compound & symmetry & case & measured & theory & remark & result \\
\hline
CsO₃Br & R3m & - & - & MACE-MPA-0 (machine-learned potential) & - & volume per atom 22.4 Å3/atom \\
MgO & Fm-3m & - & volume = 9.35 Å³/atom (300 K, diffraction) & r2SCAN meta-GGA & - & volume per atom 9.2 Å3/atom \\
Sc₂O₃ (scandium oxide) & C2/m & - & - & GGA-PBEsol & - & mean first-shell distance ⟨R⟩ for the Sc site 2.094 angstrom \\
Mg₂ZnBN₃ & Pmmm & - & - & r2SCAN+rVV10 & - & magnetic moment 0.00 μ_B/atom \\
Bi₂O₂Se (bismuth oxyselenide) & C2/m & - & - & HSE06 hybrid DFT & - & computed smallest direct gap 1.77 eV \\
YNi₂Ge₂ & I4/mmm & - & - & r2SCAN+rVV10 & - & volume per atom 15.7 Å3/atom \\
ThNI & P4/nmm & - & - & optB86b-vdW & - & volume per atom 25.9 Å3/atom \\
ZrNCl & R-3m & - & electronic permittivity = 5 (in the basal plane, optical reflectivity) & r2SCAN+rVV10 with independent particles and HSE06's gap & - & high-frequency dielectric constant ε_∞ in the independent-particle approximation 5.33; Abbe's number 21.0; polarization anisotropy of the absorption onset 0.25 eV; theoretical maximum solar cell efficiency for a film 500 nm thick 0.7 %; absorption coefficient at 589 nm 0.00 per μm \\
zinc-blende ZnTe & - & at 3 gigapascals & ZnTe (F-43m) at ambient pressure: volume = 28.22 Å³/atom (diffraction) & GGA-PBE & - & volume per atom 28.2 Å3/atom \\
ordered In₀.₇₅Ga₀.₂₅Se & Cm & 2D sheet, layer number N = 1 & - & PBE+D3(BJ) & - & energy of cleavage 0.30 J/m^2 \\
wurtsalt ZnZrN₂ & - & - & - & DD-r2SCANH with spin-orbit coupling & - & computed bandgap 3.32 eV \\
Li₄Fe₃O₇ & C2/m & - & - & r2SCAN+U & - & volumetric mass density 4.19 g cm⁻³; energy above the convex hull of competing phases 44 meV/atom; DOS(E_F) 0.31 per eV per atom \\
SbSeI & Pnma & gap: HSE06, wavelength: 589, thickness: 100 & - & PBE+D3 with independent particles and HSE06's gap, where absorption reaches 1 per μm & by direct transitions alone, 0.09 eV above the indirect gap & absorption onset (α = 1 μm⁻¹) 2.02 eV \\
NaCaN₂ & Imm2 & - & - & r2SCAN meta-GGA & - & volume per atom 14.5 Å3/atom \\
ScAlN2 & P3m1 & - & - & DFT-LDA & - & softest optical mode frequency at q = 0 (negative if unstable) 217.9 cm-1 \\
IrO₂ (iridium oxide) & P4₂/mnm & at 3 gigapascals & - & DFT-LDA & - & density of states within about 0.2 eV of the Fermi energy 0.460 states/eV per atom \\
VSeI & P2₁/m & - & - & r2SCAN+rVV10 & - & magnetic moment 0.67 μ_B/atom \\
CuAu-I Ga₀.₅Al₀.₅As & - & - & - & PET-OMat-S (machine-learned potential) & - & VRH shear modulus G 39.61 GPa; Hill-averaged Young's modulus 98.26 GPa; VRH Poisson's ratio 0.240; empirically predicted hardness H_V 5.982 GPa; polycrystalline longitudinal sound velocity 5.176 km s⁻¹; transverse wave speed c_T in a polycrystalline solid 3.027 km s⁻¹ \\
BeSSe₄ & I4̄ & - & - & GGA-PBEsol & - & softest optical mode frequency at q = 0 (negative if unstable) -44.06 cm-1 \\
Sr₂GaO₃Cl & P4/nmm & - & - & r2SCAN meta-GGA & - & volumetric mass density 4.98 g cm⁻³; energy above the convex hull of competing phases -5 meV/atom; cohesive energy 5.06 eV atom⁻¹ \\
BN (boron nitride) & P6̄m2 & +4.5% biaxial strain parallel to (0001), zero out-of-plane strain & - & r2SCAN+rVV10 & - & softest optical mode frequency at q = 0 (negative if unstable) 63.83 cm-1 \\
Ca₂AuBi & Fm3̄m & - & - & GGA-PBE & - & magnetic moment 0.00 μ_B/atom \\
Li₃PS₄ (lithium thiophosphate) & P4̄3m & - & - & r2SCAN meta-GGA & - & volume per atom 19.6 Å3/atom \\
GdS₂ (gadolinium disulfide) & P2₁/c & - & GdS2 (phase not stated): density = 5.98 g/cm³ (x-ray) & GGA-PBE & - & volumetric mass density 5.91 g cm⁻³; energy above the convex hull of competing phases 0 meV/atom \\